{"formula": "MgAl2Zr6N9", "sg": "R3m", "xc": "DFT (r2SCAN)", "density [g/cm³]": 5.85, "energy above competing phases [meV/atom]": 70, "cohesive energy [eV/atom]": 6.53, "states at Fermi level [per eV per atom]": 0.20}
{"formula": "ordered Mg₀.₂Hg₀.₈Se₀.₂Te₀.₈", "sg": "No. 44", "xc": "PET-OMat-S (machine-learned potential)", "formation energy [eV/atom]": -0.3}
{"formula": "stephanite (Ag₅SbS₄)", "case": "point defect V(Ag), Wyckoff 8b, (x, y, z) = (0.19, 0.06, 0.35)", "xc": "r2SCAN with HSE06 band edges", "transition level above valence band (0/-1) [eV]": 0.04, "transition level below conduction band (0/-1) [eV]": 1.52}
{"formula": "Cu4CdZnSn2S8", "sg": "P-42m", "xc": "DFT (r2SCAN)", "distance to the next valence band [eV]": 0.00}
{"formula": "intermetallic Pt₂AuCu₅", "sg": "No. 139", "xc": "DFT (PBEsol)", "elastic constant C33 [GPa]": 220.3, "elastic constant C44 [GPa]": 92.05, "Poisson's ratio (Hill average)": 0.358, "longitudinal speed of sound in a polycrystal [km/s]": 4.425, "transverse speed of sound in a polycrystal [km/s]": 2.083, "elastic Debye temperature [K]": 296.2}
{"formula": "strontium germanide Sr₇Ge₆", "sg": "No. 62", "xc": "DFT (r2SCAN)", "net magnetic moment [μB/atom]": 0.0}
{"formula": "intermetallic LaAu₃Al₂", "sg": "No. 63", "xc": "DFT (r2SCAN)", "interband ε2 (0.5 eV)": 55, "interband ε2 (0.75 eV)": 36, "interband ε2 (1 eV)": 35, "interband ε2 (1.25 eV)": 30, "interband ε2 (1.5 eV)": 23, "interband ε2 (2 eV)": 19}
{"formula": "intermetallic SrPd₂Al₉", "sg": "No. 141", "xc": "DFT (r2SCAN)", "states at the Fermi level [per eV per atom]": 0.39}
{"formula": "samarium chromium boride SmCrB₄", "sg": "No. 55", "case": "(010) surface, terminated by 2 B over Sm", "xc": "DFT (r2SCAN)", "outer atoms move out from slab middle (B) [Å]": -0.15}
{"formula": "ordered Zr₀.₇₅Ti₀.₂₅Bi", "sg": "No. 59", "xc": "r2SCAN+rVV10", "sizes of spin moments (with spin-orbit coupling, Ti) [μB]": 0.91}
{"formula": "a-Ge–Te–Se (18 at.% Ge, 44 at.% Te and 38 at.% Se)", "xc": "r2SCAN+rVV10", "remark": "a learned potential made the glass", "harmonic heat capacity (500 K) [J/(g K)]": 0.247, "harmonic heat capacity (600 K) [J/(g K)]": 0.249}
{"formula": "intermetallic Ta₂WAl₃", "sg": "No. 166", "xc": "rev-vdW-DF2", "density of states within about 0.2 eV of the Fermi level [states/eV per atom]": 0.617}
{"formula": "intermetallic Ca₂Ag₁₂Ga₅", "sg": "No. 166", "case": "(02-21) surface", "xc": "DFT (r2SCAN)", "surface energy [J/m2]": 0.9}
{"formula": "Cs₂SiS₃", "sg": "No. 12", "xc": "r2SCAN+rVV10", "rms displacement at 298 K (Cs, a) [Å]": 0.177, "rms displacement at 298 K (Cs, b) [Å]": 0.169, "rms displacement at 298 K (Cs, c) [Å]": 0.171, "rms displacement at 298 K (Si, a) [Å]": 0.142, "rms displacement at 298 K (Si, b) [Å]": 0.129, "rms displacement at 298 K (Si, c) [Å]": 0.131}
{"formula": "reidite (ZrSiO₄)", "sg": "No. 88", "case": "at 10 gigapascals", "xc": "DFT (r2SCAN)", "remark": "without LO-TO splitting", "highest zone-center phonon frequency [cm-1]": 932, "experiment": "ZrSiO4 (I41/a) at ambient pressure: highest zone-centre phonon = 887 cm⁻¹ (298 K, Raman)"}
{"formula": "MgHgSn2As4", "sg": "I-4", "case": "La on Hg's site, in the growth that favours it most", "xc": "r2SCAN+rVV10 with HSE06 band edges", "remark": "further charges may be stable", "formation energy with Fermi level at valence band top (charge +1) [eV]": 1.22, "formation energy with Fermi level at valence band top (charge 0) [eV]": 1.67}
{"formula": "LiAgGaBr5", "sg": "C2/c", "xc": "r2SCAN+rVV10", "nearest neighbours (Ga–Br) [Å]": 2.32, "nearest neighbours (Li–Br) [Å]": 2.56, "nearest neighbours (Ag–Br) [Å]": 2.58}
{"formula": "calcium rhodium boride CaRh₂B₂", "sg": "No. 70", "case": "point defect V(Ca)⁰", "xc": "DFT (r2SCAN)", "change of the net moment by a vacancy [μB]": 0.00}
{"formula": "parawollastonite (CaSiO3)", "sg": "P21/c", "case": "interstitial Si", "xc": "r2SCAN with HSE06 band edges", "unpaired electrons (charge +4)": 0.00, "unpaired electrons (charge +2)": 0.00, "unpaired electrons (charge 0)": 0.00, "unpaired electrons (charge -1)": 1, "unpaired electrons (charge -2)": 0.00}
{"formula": "Ag₂CuPO₄", "sg": "No. 1", "xc": "DFT (r2SCAN)", "remark": "signs depend on the cell's orientation", "Pockels coefficient (r22) [pm/V]": -7.60, "Pockels coefficient (r61) [pm/V]": -4.70, "Pockels coefficient (r11) [pm/V]": 4.31, "Pockels coefficient (r43) [pm/V]": -3.73, "Pockels coefficient (r62) [pm/V]": 3.18, "Pockels coefficient (r51) [pm/V]": 2.53}
{"formula": "cobalt copper phosphide CoCuP", "sg": "No. 216", "xc": "r2SCAN+rVV10", "remark": "doubtful: it includes the strain energy of another functional's geometry", "formation energy [eV/atom]": -0.2}
{"formula": "R-3m TlBiTe₂(10-14) grown on P-4m2 CdZnTe₂(100) [zincblende (110)]", "xc": "r2SCAN+rVV10 with HSE06 band edges", "valence offset (film less substrate) [eV]": 0.0834, "conduction offset (film less substrate) [eV]": -1.25}
{"formula": "calcium nickel germanide Ca₃Ni₂Ge₈", "sg": "No. 65", "xc": "DFT (r2SCAN)", "permittivity at 633 nm (ε1)": -2.2, "permittivity at 633 nm (ε2)": 24}
{"formula": "intermetallic V₃Cr₂", "sg": "No. 166", "xc": "SevenNet-l3i5 (machine-learned potential)", "remark": "without LO-TO splitting", "highest zone-center phonon frequency [cm-1]": 270}